Calculated properties

compound, space group, system, experiment, functional, remark, theoretical bandgap [eV]
AuCu2F6, #15, -, -, hybrid DFT (HSE06), -, 2.83
YK3F7, #8, -, -, DFT (r2SCAN), -, 0.00
PtCo2Si2, #127, -, -, DFT (r2SCAN), -, 0.00
BiP3O9, C2221, -, -, hybrid DFT (HSE06), -, 6.46
Ir6Bi4O19, #197, -, -, hybrid DFT (HSE06), -, 0.52
chalcopyrite CuGaS2, I-42d, "-3.6% biaxial strain in the (110) plane, other dimensions held", "unstrained CuGaS2 (chalcopyrite, I-42d): band gap 2.43 eV (300 K)", DFT (PBEsol), -, 1.17
Cs2K3TlBr6, C2/m, -, -, r2SCAN+rVV10, -, 4.21
La2CaS2F4, #139, -, -, DFT (r2SCAN), -, 2.15
Sr3Ca5Mn4Fe4O24, Cm, -, -, hybrid DFT (HSE06), -, 0.00
AsS5F, P1, -, -, HSE06+D3(BJ), -, 1.78
CuRh4Nb3, #51, -, -, DFT (r2SCAN), -, 0.00
CoRh2Se2, Ibam, -, -, hybrid DFT (HSE06), -, 0.00
Zr4CN, I-4m2, -, -, hybrid DFT (HSE06), -, 0.00
Bi3CuAuCo, #164, -2.4% biaxial (11-20) strain at constant perpendicular cell length, -, DFT (PBEsol), -, 0.00
C2BrNO, #2, at 4.5 GPa, -, r2SCAN+D3(BJ), -, 2.51
cubic diamond (C), -, shear strain of +1.5% between the [110] and [001] directions, "unstrained C (diamond II, Fd-3m): band gap 5.47 eV", DFT (r2SCAN), -, 4.30
Al4BaSe7, #7, structure relaxed with r2SCAN+rVV10, -, an optimally tuned hybrid with spin-orbit coupling, -, 4.06
TmHo2TbN4, #10, -, -, hybrid DFT (HSE06), 4f levels left out, 0.89
Ga3CuK2Se6, #15, structure relaxed with r2SCAN+rVV10, -, B3LYP, -, 2.66
ordered Ba0.5Sr0.5Ge2, #10, keeping the BaSrSi4 lattice, -, hybrid DFT (HSE06), -, 0.00
CdI2-type CoBr2, -, cell and atomic positions from r²SCAN+U+rVV10, "CoBr2 (P-3m1): band gap 3.0 eV (film, 1 layer, scanning tunnelling spectroscopy)", B3LYP, it relaxed far from the starting structure, 3.40
6R-TaSe2, #160, -, "TaSe2 (P63/mmc): band gap 0 eV (a metal, no gap)", hybrid DFT (HSE06), -, 0.00
FeO, #225, -, -, LAK, -, 0.00
ordered InSe0.5S0.5, #187, -, -, G0W0 with spin-orbit coupling, -, 1.57
SrAu2GeS4, I222, -, -, hybrid DFT (HSE06), -, 1.49
K2WO4, C2/m, -, -, hybrid DFT (HSE06), -, 6.28
C14H16N4S2Si, #2, -, -, hybrid DFT (HSE06), -, 3.38
LaHP2O7·3H2O, #41, -, -, r2SCAN+rVV10, -, 5.78
RhPt2Sn4, R-3m, "(10-11) surface, 10.9 Å film", -, hybrid DFT (HSE06), -, 0.00
WSnBaO6, #149, keeping the BaPtWO6 lattice, -, hybrid DFT (HSE06), -, 4.17
C5N4, R3c, +1% biaxial strain in the (11-20) plane, -, PBEsol+D3(BJ), -, 5.99
H8TiN2F6, P-3m1, at 1 GPa, -, DFT (LDA), -, 5.08